Task: estimate the r²SCAN with spin–orbit coupling result for holes in InAlS2 (C2/c) (remark: The undoped crystal's own electrons and holes change the coefficient by 10 μV/K or more up to 10¹⁸ per cm³ at 600 K and up to 10¹⁹ at 900 K, and the second set's often at heavier doping and lower temperature too. Those values hang on the gap, and on giving electrons and holes the same relaxation time. r2SCAN usually makes a gap too narrow. HSE06 gives these bands a gap of 0.92 eV).
Answer: thermopower at 900 K for a doping level of 1e+18 cm⁻³ 64 μV/K, thermopower at 900 K for a doping level of 1e+19 cm⁻³ 473 μV/K, thermopower at 900 K for a doping level of 1e+20 cm⁻³ 314 μV/K and thermopower at 900 K for a doping level of 1e+21 cm⁻³ 125 μV/K

Q: What does r2SCAN give for 2H-WSe₂?
A: The slope of the VB edge energy vs. temperature at room temperature in a fixed cell is 0.01 meV/K, the ZPR_v at fixed lattice constants is 3 meV and the VB edge energy shift ΔE_v at room temperature excluding lattice expansion is 3 meV.

Q: What does r2SCAN give for LaMg₅Rh₂ (#71)?
A: The interband contribution to ε_2 at 3 eV is 9.9 and the interband contribution to ε_2 at 5 eV is 4.0.

Q: What does r²SCAN+rVV10 give for HfSnSe₄ (#10)?
A: The density of states at the Fermi level with spin-orbit coupling is 0.14 per eV per atom.

Task: estimate the r²SCAN+rVV10 result for C₈H₂₄N₂O₄S (#137).
Answer: pressure coefficient of the band gap dE_g/dP 148 meV/GPa, calculated band-gap deformation potential dE_g/d ln V -2.92 eV, calculated logarithmic volume derivative of the minimum direct bandgap -2.92 eV and hydrostatic bulk modulus 19.7 GPa

Q: What does r2SCAN give for YbIn (Pm-3m)?
A: The B_0 is 47 GPa.

Task: estimate the r2SCAN result for La₂Y₄Li₅Ag (#139).
Answer: a 5.234 Å, lattice constant c 23.34 Å, density 4.030 g cm⁻³ and avg. NN distance r_NN 3.227 Å

Task: estimate the HSE06 result for a F-on-Te substitution (F(Te)) in zinc-blende CdTe.
Answer: charge-state transition level (-/+) referenced to the VBM 1.42 eV and charge-state transition level (-/+) under the CBM 0.15 eV

Q: What does a hybrid's calculation of manganese's light (HSE06 ΔSCF on r²SCAN+U's structure, scaled to measurement) give for ordered Mg₀.₇₅Cd₀.₂₅Se (#215)?
A: The emission energy E_em of Mn²⁺ is 2.224 eV.

Task: estimate the r²SCAN with HSE06 band edges result for a W-on-Nb substitution (W(Nb)) in foordite SnNb₂O₆.
Answer: number of unpaired electrons in the +1 charge state 0.00 and number of unpaired electrons in the 0 charge state 1

Task: estimate the HSE06+BSE result for ZrSiO4 (I41/amd).
Answer: binding energy E_bind of the lowest momentum-direct exciton 0.903 eV, lowest optically allowed excitonic transition energy 5.810 eV and index of refraction n at a wavelength of 589 nm accounting for electron-hole attraction 2.039
Experiment gives it a refractive index of 1.92 (zircon, visible light).

Task: estimate the r²SCAN+rVV10 result for HgSb₄S₈ (#15).
Answer: occupied S 3p band center relative to the valence band maximum -2.94 eV

Task: estimate the r2SCAN result for CaCo3P2 (C2/m).
Answer: volume per atom 13.2 Å³ per atom

Q: What does r2SCAN give for Y₂TiNbGe₂ (#115) (on the lattice of Sc2TiNbGe2)?
A: The spin polarization near the Fermi level is 28.98 %, the max. atomic spin moment m_s is 0.172 μB, the direction-averaged ω_p is 2.936 eV, the in-plane Drude plasma frequency is 3.308 eV, the intraband plasma frequency ω_p (E ∥ c) is 1.992 eV and the mean ρ_0 × λ over crystal directions is 19.95 10⁻¹⁶ Ω m².

Q: What does r²SCAN with HSE06 band edges give for an O vacancy defect (Vac(O)) in BaAl₂O(BO₃)₂ (#155) (site 18f at 0.03 0.57 0.93, in the growth that favours it most)?
A: The midgap formation energy is 2.11 eV.

Q: What does r2SCAN give for CaB₃O₅(OH) (#33) (remark: without LO-TO splitting)?
A: The highest phonon wavenumber at q = 0 (without LO–TO splitting) is 3590 cm⁻¹.

Task: estimate the HSE06 result for a Zn vacancy defect (Vac(Zn)) in ordered Mg₀.₈Zn₀.₂O (#12).
Answer: charge-state transition level (2-/-) referenced to the VBM 0.74 eV and charge-state transition level (2-/-) under the CBM 4.66 eV

Q: What does r2SCAN give for Heusler Co₂VSi(110)?
A: The surface formation energy is 2.46 J m⁻².

Task: estimate the r²SCAN+rVV10 with HSE06 band edges result for P-4m2 HgCdTe2(100) [zincblende (110)] on Pnma YScO3(001).
Answer: valence-band edge of HgCdTe₂ above that of YScO₃ 2.22 eV and conduction-band edge of HgCdTe₂ above that of YScO₃ -3.65 eV

Q: What does r2SCAN give for melilite-type Sm₂Be₂GeO₇ (at 600 K)?
A: The κ_L is 3.6 W m⁻¹ K⁻¹, the isotope-pure lattice thermal conductivity (LTC) is 3.6 W m⁻¹ K⁻¹, the phonon thermal conductivity κ_ph in grains of size 100 nm is 2.6 W m⁻¹ K⁻¹, the lattice thermal diffusivity (D_lat) is 1.1 mm²/s, the volumetric heat capacity at constant volume is 3.25 MJ/(m³ K) and the anharmonic phonon line width in % of frequency (heat-capacity-weighted average) is 3.9.

Q: What does r²SCAN with HSE06 band edges give for Ru₂P in contact with 4H-SiC (0001) (remark: this method failed its lab check)?
A: The Schottky barrier Φ_n is 1.35 eV and the Schottky barrier Φ_p is 1.78 eV.

Task: estimate the PBEsol result for B4P2AsSb (Pmm2) (at 5 GPa).
Answer: frequency of the lowest Γ-point optical mode (negative values denote imaginary frequencies) 133.7 cm⁻¹, average lattice thermal conductivity at room temperature 205.7 W m⁻¹ K⁻¹ and directionally averaged lattice thermal conductivity at room temperature without isotope scattering 248.0 W m⁻¹ K⁻¹

Task: estimate the r2SCAN result for FePt₉Zn₂ (#123).
Answer: iron 3d density of states at the Fermi energy per eV per iron atom 0.41, platinum 5d density of states at the Fermi energy per eV per platinum atom 0.80 and zinc 3d density of states at the Fermi energy per eV per zinc atom 0.016

Task: estimate the r²SCAN with HSE06 band edges result for an Al vacancy defect (Vac(Al)) in AgCd₂AlS₄ (#121) (in the growth that favours it most) (remark: further charges may be stable).
Answer: midgap formation energy 2.56 eV